DFT results

compound & space group & system & functional & remark & result & experimental value \\
\hline
CoCr2Se3S & Cm & temperature: 600 K & r2SCAN & - & median free path ℓ of the phonons that carry heat 12 nm; median group speed of heat-conducting phonon modes 2.7 km/s; median lifetime of heat-carrying phonons 4.1 ps & - \\
Bi2Po2Te & R3m & - & r²SCAN+rVV10 & - & ρ 8.84 g/cm3; decomposition energy (negative if stable) 25 meV atom⁻¹; E_coh 2.68 eV per atom & - \\
Mg3Au4In4 & Immm & - & r2SCAN & - & Au 5d contribution to N(E_F) in states per eV per Au atom 0.065; In 5s contribution to N(E_F) in states per eV per In atom 0.11; In 5p contribution to N(E_F) in states per eV per In atom 0.42 & - \\
BiAl2SbO8 & Cmmm & at 300 K & r2SCAN & - & 50% quantile of the κ_L-weighted phonon frequency distribution for a 100 nm grain size 132 cm^-1; 90% quantile of the κ_L-weighted phonon frequency distribution for a 100 nm grain size 316 cm^-1 & - \\
ScAs3Se6 & R3m & - & LDA & - & average volume per atom 22 A^3/atom & - \\
Ag2HfS3 & C2/m & - & r2SCAN & - & ρ 6.81 g/cm3 & - \\
NbPdGe & P63mc & - & PET-MAD-S 1.6 (machine-learned potential) & - & E_f -0.4 eV per atom & - \\
TbSb & Fm-3m & holes & HSE06 & - & S at carrier concentration 1e+18 cm⁻³ and T = 900 K -12 uV/K; S at carrier concentration 1e+19 cm⁻³ and T = 900 K -11 uV/K; S at carrier concentration 1e+20 cm⁻³ and T = 900 K -10 uV/K; S at carrier concentration 1e+21 cm⁻³ and T = 900 K 12 uV/K & - \\
double perovskite MgLa2GeO6 & - & +1% uniaxial strain parallel to [11-20] & LDA & doubtful: the cells may differ in a second way, such as a distortion that only some of them made, so their differences needn't come from the stated change & computed E_g 3.8 eV & - \\
Nb2CrC3 & I4/mmm & - & r2SCAN & - & ρ 7.06 g/cm3; E_coh 6.92 eV per atom; DOS at E_F 0.204 per eV per atom & - \\
Ce2ZnBi4 & P-4m2 & - & r²SCAN+rVV10 & - & average volume per atom 30 A^3/atom & - \\
Li2Pb9(P4O13)2(P2O7)2 & P-1 & - & r2SCAN & - & average volume per atom 14 A^3/atom & volume 13.73 Å³/atom (296 K, diffraction) \\